Computed values

## BiScS2 [R-3m]
DFT-r2SCAN results
remark: metallic, and in good metals electrons carry most of the heat
Pugh's ratio B/G: 3.02
v_l: 4.21 km s⁻¹
S-wave velocity V_S: 2.02 km s⁻¹
average speed of sound: 2.27 km s⁻¹
θ_D: 232 K
minimal lattice thermal conductivity (k_min): 0.54 W/(m K)

## HfMnCo2 [Fm-3m]
r2SCAN + SOC results
m_orb(Hf) for M ∥ a: -0.012 μ_B
m_orb(Mn) for M ∥ a: 0.010 μ_B
m_orb(Co) for M ∥ a: 0.044 μ_B

## Na3Y2MnO6 [C2/m]
r2SCAN+U results
300 K effective density of valence-band states N_V: 2.4e+20 cm⁻³
spacing between the uppermost valence band and the next one of like spin: 1.30 eV
E_VBM − E_VBM(opposite spin): 1.37 eV

## ordered In₀.₅Ga₀.₅N [Pmc2₁]
DFT-r2SCAN results
calculated energy gap: 0.85 eV
observed: In0.5Ga0.5N (alloy, wurtzite, P63mc): band gap = 1.75 eV (film, 295 K, optical absorption)

## amorphous 54.5HfO₂-40.8ZrO₂-4.7La₂O₃ (mol%)
r2SCAN+rVV10 results
remark: a learned potential made the glass; this method failed its lab check; its conductivities tend to be low
100 K thermal conductivity by the Allen-Feldman (AF) method: 0.407 W/(m K)
150 K thermal conductivity by the Allen-Feldman (AF) method: 0.574 W/(m K)
200 K thermal conductivity by the Allen-Feldman (AF) method: 0.700 W/(m K)
250 K thermal conductivity by the Allen-Feldman (AF) method: 0.790 W/(m K)
400 K thermal conductivity by the Allen-Feldman (AF) method: 0.933 W/(m K)
500 K thermal conductivity by the Allen-Feldman (AF) method: 0.976 W/(m K)

## MgY₃O [Pm3̄m]
DFT-PBEsol results
formation energy from the elements: -1.27 eV/atom

## Mg₂CoGa₃ [Cmcm]
DFT-r2SCAN results
average atomic basin volume of magnesium from Bader analysis: 6.2 Å³
average atomic basin volume of cobalt from Bader analysis: 17.8 Å³
average atomic basin volume of gallium from Bader analysis: 21.2 Å³

## Ti3Ag3S8 [R-3m], neutral Xe interstitial, 28-atom cell
DFT-r2SCAN results
max. displacement of host atoms: 3.144 Å

## La4CoO8 [Cmmm]
r2SCAN + SOC results
Co orbital magnetic moment (spin quantization axis along b): -0.003 μ_B
m_orb(Co) for M ∥ a: 0.029 μ_B

## Zr₄Ir₃Pd [Pm]
DFT-r2SCAN results
average atomic basin volume of zirconium from Bader analysis: 13.5 Å³
average atomic basin volume of iridium from Bader analysis: 24.4 Å³
average atomic basin volume of palladium from Bader analysis: 21.3 Å³

## MgVRh [P4/nmm]
DFT-r2SCAN results
formation energy from the elements: -0.43 eV/atom

## alpha-FeP4 [P21/c]
r2SCAN + SOC results
SOC-induced valence-band spin splitting: 0.00 meV
spin-splitting coefficient α_VB: 0.00 eV Å
conduction band spin-splitting energy: 0.00 meV
spin-splitting strength α in the conduction band: 0.00 eV Å